First-principles data

r²SCAN with HSE06 band edges gives a F-for-O substitution in alpha-BaSnP<sub>2</sub>O<sub>8</sub> (Wyckoff position 4i (0.31, 0, 0.88), at the chemical potential limit that most favours the defect) a formation energy with Fermi level in mid gap of 0.17 eV.
r²SCAN gives Hf<sub>5</sub>ScN<sub>3</sub> (C2/m, no. 12) a plasma frequency of 2.89 eV, a rms Fermi velocity of 3.64 ×10⁵ m/s, a resistivity times mean free path of 23.0 ×10⁻¹⁶ Ω m², a lowest plasma frequency of 2.42 eV, a highest plasma frequency of 3.54 eV and a resistivity times mean free path along best axis of 15.6 ×10⁻¹⁶ Ω m².
HSE predicts that the NiHf<sub>4</sub>Ge<sub>4</sub>(1 1 0) surface (C2/m, no. 12) (thickness t = 13.8 Å) has a density of states within about 0.2 eV of the Fermi level of 0.447 states/eV per atom.
r²SCAN+rVV10 with HSE06 band edges gives R-3m NaTlO2(10-14) on Fm-3m CaO(100) a valence offset (film less substrate) of 0.127 eV and a conduction offset (film less substrate) of -3.36 eV.
HISS gives defect pyrochlore AgSbO<sub>3</sub> (at the r2SCAN geometry) a calculated band gap of 3.12 eV. Measurements on it find a band gap of 2.3 eV (powder, spectroscopic ellipsometry).
MS-B86bl predicts that Ni<sub>7</sub>PtCoFe<sub>3</sub> (Pmm2, no. 25) has a density of states within about 0.4 eV of the Fermi level of 0.604 states/eV per atom, a spin polarisation near the Fermi level of -46.93 % and a largest spin moment on one atom of 3.111 μB.
r²SCAN+rVV10 gives SnPtIrSiSb (Cmc2<sub>1</sub>, no. 36) a density of 11.33 g/cm³, an energy above competing phases of 173 meV/atom, a cohesive energy of 5.37 eV/atom and a states at Fermi level of 0.30 per eV per atom.
HSE predicts that Al<sub>2</sub>ZnO<sub>4</sub> spinel (Fd-3m, no. 227) (ε_[110] = -1%, uniaxial) has an electron effective mass of 0.37 m_e.
HSE predicts that a Mn-for-Ge substitution in alpha-GeSe (Pnma, no. 62) (1 in every 16 substituted) (remark: doubtful: it includes the strain energy of another functional's geometry) has a substitution energy of -0.92 eV.
r²SCAN+rVV10 gives the Sn<sub>2</sub>Cd<sub>2</sub>Sb<sub>3</sub>P(0 0 1) surface (C2, no. 5) (top layer half a layer of Cd, then Sb) a work function of 4.47 eV.
r²SCAN+U gives 4H-MnSrO<sub>3</sub> a bulk modulus of 140 GPa. Measurements on it find a bulk modulus of 115.6 GPa (4-layer polytype, powder, synchrotron XRD in diamond anvil cell).
r²SCAN gives Cu<sub>6</sub>HfSi<sub>2</sub> (P4/mmm, no. 123) an absorption of a small sphere in water (400 to 700 nm) of 18 μm²/μm³ and an absorption of a small sphere in water (700 to 1350 nm) of 4.5 μm²/μm³.
r²SCAN+rVV10 predicts that a-Hf–Mg–O (24.5 at.% Hf, 13.2 at.% Mg and 62.3 at.% O) (remark: a learned potential made the glass) has a density of 7.813 g/cm³, a Young's modulus of 144.621 GPa, a mean coordination of the cations of 5.816, a mean bond length of 2.081 Å and a formation energy of -3.509 eV/atom.
r²SCAN predicts that AlGaMn (P4<sub>2</sub>/mmc, no. 131) has a formation energy of -0.17 eV/atom.
r²SCAN gives Bi<sub>3</sub>Sc<sub>10</sub>Te<sub>3</sub> (P-62m, no. 189) (remark: metallic, and in good metals electrons carry most of the heat) a bulk over shear modulus of 2.07, a longitudinal sound speed of 4.31 km/s, a transverse sound speed of 2.34 km/s, a mean sound speed of 2.61 km/s, a Debye temperature of 271 K and a minimum lattice thermal conductivity of 0.61 W/(m K).
r²SCAN+rVV10 predicts that SnBeCs<sub>2</sub>Te<sub>4</sub> (Fddd, no. 70) has an energy above hull of 43 meV/atom, a cohesive energy of 3.10 eV/atom, a density of 4.65 g/cm³ and a formation energy with spin-orbit coupling of -0.729 eV/atom.